compound & symmetry & system & experimental value & functional & remark & result \\
\hline
Mg4PdCu2 & R-3m & - & - & r²SCAN & - & Pd-4d N(EF) per eV per Pd atom 0.12; Cu-3d N(EF) per eV per Cu atom 0.047 \\
amorphous O62.5Al25Si12.5 & - & chlorine atom occupying an oxygen site (Cl_O), site average at EF = Ev, μ values from the Cl2 and O2 molecules & - & HSE & this method failed its lab check; a learned potential made the glass; HSE06 spreads holes too much in silica; the carrier often lies away from the defect & formation energy of the defect with charge 0 5.49 eV; formation energy of the defect with charge -1 9.56 eV \\
ScPd2Zn9 intermetallic & R-3m & - & - & r²SCAN & - & E_form -0.3 eV per atom \\
MgY2Cu2 & P4/mbm & neutral Mg-on-Y antisite, 30-atom cell, from the pure elements & - & PET-OMat-S (machine-learned potential) & - & formation enthalpy 0.5 eV \\
MgV2O2F6 & P1 & at 300 K & - & r2SCAN+U & - & cubic anharmonicity of the forces at classical thermal amplitudes as a percentage of the harmonic term 18; percentage contribution of four-phonon processes to the scattering of heat-carrying phonons 12; percentage of κ_lat carried by phonon coherences 11 \\
CsEr2Ag3Te5 & Cmcm & - & - & r2SCAN+rVV10 shifted to the HSE06 gap & - & refractive index for 589 nm light polarised parallel to the a-axis 3.42; refractive index n along [010] at λ = 589 nm 3.37; c-axis refractive index at 589 nm 3.58 \\
Zr2InC MAX phase(10-11) surface & P63/mmc & Zr-terminated, with C beneath & - & r²SCAN & - & work function 3.2 eV \\
Zr2ON2 & P1 & O vacancy, site 1a at 0.52 0.06 0.84 & - & r2SCAN with HSE06 band edges & further charges may be stable & number of unpaired electrons per defect of charge +2 0.00; number of unpaired electrons per defect of charge +1 1; number of unpaired electrons per defect of charge 0 0.00 \\
Ag2PbIrBr8 & P2/m & - & - & r2SCAN+rVV10 & - & magnetization 0.013 T; DOS spin polarization at EF -12 % \\
Er2Cu(SO4)2(TeO3)2 & P-1 & at 300 K & - & r²SCAN & - & Λ_median of heat-carrying phonons 21 nm; median heat-carrier speed 2.4 km/s; median lifetime of the phonons responsible for heat conduction 7.8 ps \\
Sr2CaMoO6 & Fm-3m & - & - & r²SCAN & has imaginary modes; without LO-TO splitting & top zone-centre optical mode 858 cm⁻¹ \\
SrZrO3/SrSnO3 heterostructure, (001) orientation, at the in-plane lattice constant of SrSnO3 & - & - & - & a dielectric-dependent hybrid + spin-orbit coupling & this method failed a lab check: barrier for electrons & conduction-band edge of SrSnO3 above that of SrZrO3 -1.72 eV \\
C5H4O4 & Cmcm & - & - & r2SCAN+rVV10 & - & E_form -0.4 eV per atom \\
InSnO3 & P-31m & - & - & HSE06+D3(BJ) & - & volume 17 Å3/atom \\
calcium borohydride borate (Ca3(BH4)3(BO3)) & Cmc21 & - & - & r²SCAN & - & averaged Ca self-IFC 101 N/m; averaged H self-IFC 144 N/m; averaged B self-IFC 540 N/m; averaged O self-IFC 308 N/m \\
Ba2SiSe4 & P21/m & - & - & r2SCAN+rVV10 & - & rms displacement u_rms of Se along [100] at T = 298 K 0.123 Å; RMS atomic displacement (Se, b axis, 298 K) 0.131 Å; rms displacement of Se along c at 298 K 0.114 Å \\
rubidium calcium lead fluoride (Rb3CaPb2F9) & P-3m1 & - & - & r²SCAN & - & energy above hull (E_hull) 48 meV atom⁻¹; cohesive energy 4.19 eV per atom; ρ_calc 4.77 g cm⁻³; formation enthalpy with spin-orbit coupling -2.948 eV per atom \\
a-SiO2/mostly crystalline HfO2 interface with a 50/50 Ba/Ta mixed-oxide layer & - & - & - & r2SCAN with HSE06's opening & a learned potential made the glass & theoretical slab band gap 4.705 eV \\
ScTiFe2Re2 & Imm2 & - & - & HSE & doubtful: it includes the strain energy of another functional's geometry & E_form -0.2 eV per atom \\
C14 HfAl2 & - & electron carriers & - & HSE06 + spin-orbit coupling & - & S at carrier concentration 1e+21 cm⁻³ and T = 600 K -34 μV K⁻¹ \\
CaLaMgSn intermetallic & F-43m & - & - & r²SCAN & - & volume-normalised absorption cross-section of a small spherical particle in water over 400–700 nm 15 μm²/μm³; volume-normalised absorption cross-section of a small spherical particle in water over 700–1350 nm 5.8 μm²/μm³ \\
FeVMoO7 & P-1 & - & - & r2SCAN+U & - & energy above hull (E_hull) 7 meV atom⁻¹; ρ_calc 3.63 g cm⁻³ \\
Nb3Mn8In intermetallic & Cm & - & - & r²SCAN & - & E_form 0.0 eV per atom \\
AuCu3 intermetallic & Pmm2 & - & AuCu3 (Pm-3m): formation enthalpy -28.45 kJ/mol, or -0.07372 eV/atom (quoted from Orr) & DFT-LDA & - & E_form 0.0 eV per atom \\
MgGaNOF6(110) surface & Ima2 & - & - & r²SCAN & - & specific surface energy 0.5 J m-2 \\
magnesium telluride (MgTe) & R3m & temperature: 300 K & - & r2SCAN+rVV10 & - & κL along a 11 W m⁻¹ K⁻¹; lattice thermal conductivity along the b axis 11 W m⁻¹ K⁻¹; c-axis phonon thermal conductivity kph 12 W m⁻¹ K⁻¹ \\
radium actinium niobium oxide (Ra2AcNbO6) & C2/m & - & - & r²SCAN & - & electron density-of-states effective mass 0.99 m0; conduction-band effective DOS at room temperature 2.5e+19 cm⁻³; energy distance from the lowest conduction band to the next 0.89 eV; hole mass 1.8 m0; hole DOS effective mass 6.3 m0; effective density of states in the valence band at room temperature 4e+20 cm⁻³ \\
calcium zirconium phosphide (CaZrP2) & R-3m & - & - & r²SCAN & - & B0 86 GPa \\
BaAgZn2 & R-3m & neutral Zn-on-Ag antisite, 32-atom cell, from the pure elements & - & GGA-PBEsol & - & formation enthalpy 0.1 eV \\
K3AgCr2O8 & P-3m1 & - & - & HSE & - & theoretical Eg (direct) 3.71 eV; theoretical SOC-corrected band gap 3.60 eV \\
copper zirconium titanium selenide (CuZrTiSe4) & Imma & - & - & r²SCAN & - & magnitude of e²qQ/h at the Zr site 8.36 MHz; highest Zr NQR frequency 2.46 MHz; electric field gradient Vzz at Ti 1.81 ×10²¹ V/m²; ηQ(Ti) 0.72; magnitude of e²qQ/h at the Ti site 10.8 MHz; highest Ti NQR frequency 2.19 MHz \\
potassium tin bromide (KSn2Br5) & I4/mcm & carriers: holes & - & HSE06 with spin-orbit coupling where it matters, averaged at 300 K & - & average hole effective mass (HSE06) 1.72 m0 \\